Within HSE06, CsZnTlH₄ (cesium zinc thallium hydride) in #107 is found to have a calculated Eg of 2.01 eV.
Tl₂YSb₄O₁₂Cl in #148 was studied in HSE06, where its calculated Eg equals 2.24 eV.
Hg₃Zn₂CdS₃Se₃ in #8 was studied in optB88-vdW (remark: doubtful: the gap is so narrow that the bands may be crossed or inverted), where its calculated Eg equals 0.11 eV.
Within HSE06, In₅P₄Sb in #8 (under uniaxial strain of +1% in the [100] direction) is found to have a calculated Eg of 0.68 eV.
AgAlSe₂ (silver aluminum selenide) in #156 was studied in HSE06, where its calculated Eg equals 1.87 eV. Measurements on AgAlSe2 (chalcopyrite, I-42d) find a band gap of 2.55 eV.
the (110) intermetallic RbBaHgBi surface in #216 (slab thickness = 11.9 Å) was studied in HSE06, where its calculated Eg equals 1.09 eV.
YMoN₃ (yttrium molybdenum nitride) in #15 was studied in r²SCAN, where its calculated Eg equals 2.32 eV.
the (100) LaPdGe₂Si surface in #107 (slab thickness = 8.9 Å) was studied in HSE12s, where its calculated Eg equals 0.00 eV.
Within HSE06, intermetallic Co₂NiCu in #11 (under uniaxial strain of +1.5% in the [100] direction) is found to have a calculated Eg of 0.00 eV.
RbIn₂Sn₂Br₇ (rubidium indium tin bromide) in #44 was studied in HSE06, where its calculated Eg equals 1.93 eV.
Within HSE06, ZnMn₂O₄ (zinc manganese oxide) in #8 is found to have a calculated Eg of 2.00 eV. Experimentally, ZnMn2O4 (spinel, I41/amd) has a band gap of 1.7 eV (p-type).
Within PBE0, MgGa₂S₄ (magnesium gallium sulfide) in #15 is found to have a calculated Eg of 3.91 eV.
ZrVS3Se in Pm (+1.5% uniaxial strain along [010], other dimensions held) was studied in HSE06 (remark: doubtful), where its calculated Eg equals 0.34 eV.
Within HSE06, pyrochlore Sc2Si2O7 in Fd-3m is found to have a calculated Eg of 5.70 eV.
Within PBEsol, the (010) intermetallic Ba₃Sc₂Bi₄ surface in #12 (slab thickness = 9.9 Å) is found to have a calculated Eg of 0.34 eV.
YAlCl₆ (yttrium aluminum chloride) in #5 was studied in r²SCAN+rVV10, where its calculated Eg equals 5.13 eV.
Within HSE06, Li₄FeTeO₆ in #5 is found to have a calculated Eg of 2.44 eV.
ZnCd₅O₆ (zinc cadmium oxide) in #157 was studied in HSE06, where its calculated Eg equals 1.24 eV. As measured, ZnCd5O6 (alloy, Fm-3m) has an optical gap of 2.88 eV (film, optical absorption).
Within r²SCAN, intermetallic Y₂Co₅Zn₅ in #47 is found to have a calculated Eg of 0.00 eV.
Within HSE06, intermetallic CuAl₄ in #166 (keeping the AgAl₄ lattice) is found to have a calculated Eg of 0.00 eV.
alpha-PbO2-type GeO2 in Pbcn (+1.8% shear strain between [001] and [010]) was studied in r²SCAN, where its calculated Eg equals 2.82 eV. In experiments on unstrained GeO2 (rutile, P42/mnm), the band gap is 4.6 eV (single crystal, spectroscopic ellipsometry).
Na₃Au₅S₄ (sodium gold sulfide) in #68 was studied in HSE06, where its calculated Eg equals 2.95 eV.
HfGe₃O₈ in #6 was studied in HSE06, where its calculated Eg equals 4.87 eV.
Cm(IO₃)₃ in #14 was studied in HSE06, where its calculated Eg equals 4.84 eV.
Sr₅Ta₄O₁₅ (strontium tantalum oxide) in #165 was studied in HSE06, where its calculated Eg equals 5.00 eV. When Sr5Ta4O15 (hexagonal, P-3m1) is measured, the band gap is 4.75 eV (powder).
Within r²SCAN, NiCuAs (nickel copper arsenide) in #129 is found to have a calculated Eg of 0.00 eV.
Within r²SCAN+rVV10, La₃InTe₆ (lanthanum indium telluride) in #58 is found to have a calculated Eg of 0.61 eV.
Within r²SCAN+rVV10, CsTh₂AsP₂ in #164 is found to have a calculated Eg of 1.16 eV.
Hf₄ZnC₃ (hafnium zinc carbide) in #194 was studied in r²SCAN, where its calculated Eg equals 0.00 eV.
Rb₂CdSnCl₆ (rubidium cadmium tin chloride) in #148 was studied in r²SCAN+rVV10, where its calculated Eg equals 2.44 eV.
NaTlMoBr₆ (sodium thallium molybdenum bromide) in #163 was studied in HSE06, where its calculated Eg equals 1.16 eV.
CsAgF6 in R-3m (at 1.5 GPa) was studied in HSE06, where its calculated Eg equals 3.61 eV.